Calculated properties

Within HSE, β-CoGa (at 15 GPa) is found to have a volume per atom of 10.7 Å^3/atom. Experiment gives CoGa (Pm-3m) at ambient pressure a volume of 11.98 Å³/atom (diffraction).